{"compound": "CaNiCu4 intermetallic", "space_group": "No. 187", "method": "r²SCAN, from the optical spectrum", "intraband plasma energy ħω_p [eV]": 4.89}
{"compound": "MgS", "space_group": "P63mc", "method": "DFT-HSE06", "calculated VBM–CBM gap [eV]": 4.57}
{"compound": "LuTaW4 intermetallic", "space_group": "No. 216", "method": "linear response in PBEsol", "total EPC strength": 0.20}
{"compound": "molybdenum platinum boride (Mo5PtB2)", "space_group": "No. 140", "method": "DFT-PBE", "shear modulus G [GPa]": 115, "E [GPa]": 303}
{"compound": "mercury zirconium telluride (HgZrTe2)", "space_group": "No. 194", "method": "DFT-r2SCAN", "magnetization M [μB/atom]": 0.00}
{"compound": "vanadium tungsten rhenium boride (VWRe2B4)", "space_group": "No. 25", "method": "DFT-r2SCAN", "shear modulus G [GPa]": 183, "E [GPa]": 467}
{"compound": "gallium aluminum phosphide (Ga2AlP3)", "space_group": "No. 119", "method": "PBE+D3(BJ)", "remark": "doubtful", "electron band mass [mₑ]": 0.34}
{"compound": "LuNi2Al", "space_group": "Fm-3m", "method": "PBEsol, quasi-harmonic to first order", "PBEsol coefficient of linear thermal expansion (CLTE) at 300 K, averaged over the three axes [ppm/K]": 14.1, "linear thermal expansivity α averaged from 300 K to 1000 K using the PBEsol functional [ppm/K]": 14.7, "Grüneisen γ (PBEsol, 300 K)": 2.01}
{"compound": "lithium cobalt oxide (Li3Co5O10)", "space_group": "No. 12", "method": "r²SCAN+U", "site magnetic moment (max.) [μB]": 1.02, "net magnetization [T]": 0.00, "E(lowest non-FM order) − E(FM) [meV per magnetic atom]": -18}
{"compound": "hexagonal niobium diboride", "system": "-2% uniaxial deformation along [11-20]", "method": "PET-MAD-S 1.6 (machine-learned potential)", "remark": "without LO-TO splitting", "maximum zone-center phonon frequency (no LO-TO splitting) [cm⁻¹]": 808}
{"compound": "half-Heusler LiCdAs", "space_group": "No. 216", "method": "DFT-PBEsol", "density [g cm⁻³]": 5.329, "mean NN distance [Å]": 2.699, "unit-cell parameter a [Å]": 6.233, "average Cd-site bond length (4 nearest neighbors) [Å]": 2.699}
{"compound": "rosiaite-type manganese antimonate", "experimental value": "saturation moment per atom 0.5444 μB (powder, in a saturating field, 2.4 K, pulsed-field magnetisation up to 25 T); MnSb2O6 (trigonal chiral P321): ordered moment 4.6 μB (for Mn, 2.6 K, neutron powder diffraction)", "method": "r²SCAN+U", "site magnetic moment (max.) [μB]": 4.37, "net magnetization [T]": 0.00, "E(lowest non-FM order) − E(FM) [meV per magnetic atom]": -4}
{"compound": "MnFeIn2O6", "space_group": "P-6m2", "method": "r²SCAN+U", "site magnetic moment (max.) [μB]": 3.85, "net magnetization [T]": 0.00, "E(lowest non-FM order) − E(FM) [meV per magnetic atom]": -92}
{"compound": "LaBi2O4I", "space_group": "No. 123", "method": "DFT-r2SCAN", "Fröhlich coupling constant for electrons": 1.36, "electron Fröhlich polaron binding energy E_pol [meV]": 53.3, "Fröhlich coupling constant for holes": 3.29, "binding energy of the large hole polaron [meV]": 130.3, "mean longitudinal optical phonon energy ħω_LO [meV]": 39, "electronic dielectric constant used for the polaron calculation": 6.07}
{"compound": "cesium copper nickel fluoride (CsCu2NiF9)", "space_group": "No. 65", "method": "DFT-r2SCAN", "site magnetic moment (max.) [μB]": 1.79, "net magnetization [T]": 0.00, "abs((N_↑ − N_↓)/(N_↑ + N_↓)) at E_F [%]": 0.0, "E(lowest non-FM order) − E(FM) [meV per magnetic atom]": -104}
{"compound": "cobalt", "system": "(111) thin film, ~10 Å thick", "method": "DFT (LDA)", "electronic DOS g(E_F) [states/eV per atom]": 1.417, "degree of spin polarisation around E_F [%]": -78.85, "largest atomic spin magnetic moment [μB]": 1.684}